First-principles data

Compound & Symmetry & System & measured & Functional & Remark & Result \\
\hline
orthorhombic SrNa₄SI₄ & Pmmn & - & - & diffusion Monte Carlo on cohesion (with LDA's fixed nodes) & - & atomisation energy per atom calculated with diffusion QMC 3.12 eV per atom \\
chalcopyrite zinc silicon arsenide & I4̄2d & - & - & DFT-PBEsol & doubtful & static dielectric constant ε0 14.6 \\
trigonal AlSiCN & P3m1 & - & - & DFT-r2SCAN & - & ρ 3.24 g/cm³; E_hull (compound itself excluded from the hull) 30 meV per atom; E_coh 6.10 eV per atom \\
Na2TeO3 & Cc & - & - & DFT-r2SCAN & - & ρ 4.13 g/cm³; E_coh 3.73 eV per atom \\
tetragonal ordered ZnS₀.₈Te₀.₂ (100) surface & I4̄m2 & film thickness 7.9 Å & - & DFT-PBEsol & - & surface ionization potential (IP) 5.13 eV \\
quartz (silica) & P3₁21 & (0001) biaxial strain, ε = +1% & unstrained SiO2 (quartz, P3121): band gap = 9.0 eV (approximate) & mBJ & - & calculated E_gap 8.40 eV \\
Mg in Al10Ga20In6N36 & - & - & - & VASP (HSE06 on PBE+U geometries) & - & trap energy measured from the top of the valence band 0.1943 eV; log10 hole capture coefficient -5.35 cm³/s; EPL 2.36 eV; Cn,rad 0.516 10⁻¹³ cm³/s \\
orthorhombic Hg₃Tl₂Se₄ & Pnna & - & - & r²SCAN+rVV10 & - & E_f -0.31 eV per atom \\
orthorhombic Ni₂La₂I & Cmmm & - & - & DFT-r2SCAN & - & ρ 6.70 g/cm³; E_hull (compound itself excluded from the hull) 140 meV per atom; E_coh 4.32 eV per atom; total density of states (TDOS) at EF 0.66 per eV per atom \\
Au2GaSn & P-6m2 & - & - & DFT-r2SCAN & - & ρ 11.58 g/cm³; E_hull (compound itself excluded from the hull) 36 meV per atom; E_coh 3.37 eV per atom; total density of states (TDOS) at EF 0.29 per eV per atom \\
NiSiP4 & P21212 & no spin & - & DFT-r2SCAN & - & G 86.5 GPa; Young's modulus (Y) 213 GPa \\
hcp hafnium & P6₃/mmc & (0001) biaxial strain, ε = +2% & unstrained Hf (P63/mmc): volume = 22.35 Å³/atom (diffraction) & PET-OMat-S (machine-learned potential) & - & average volume per atom 23.0 Å³/atom \\
ZnTe & R3m & - & ZnTe (F-43m): volume = 28.22 Å³/atom (diffraction) & bond-order (force field) & - & average volume per atom 27.4 Å³/atom \\
Cu2O & Pn-3m & +1.5% uniaxial strain along [001] & - & rigid-ion Morse (force field) & - & total energy per atom referenced to zero strain -0.112 meV per atom; stress along the uniaxial loading direction (positive for tension) -0.187 GPa \\
L12 lanthanum tristannide & Pm3̄m & - & Young's modulus = 64 GPa (nanoindentation), C11 = 70.5 GPa (295 K, inelastic neutron scattering), C12 = 42 GPa (295 K, inelastic neutron scattering), C44 = 33.5 GPa (295 K, inelastic neutron scattering) & PET-OMAD-S (machine-learned potential) & - & Hill-averaged shear modulus GH 16.51 GPa; polycrystalline Young's modulus (Hill) 45.28 GPa; C11 67.59 GPa; C12 53.94 GPa; C44 29.41 GPa; νH 0.371 \\
monoclinic In₆Se₅S & Cm & freestanding sheet, number of layers: 1 & - & PBE+D3(BJ) & - & cleavage energy 0.31 J m-2 \\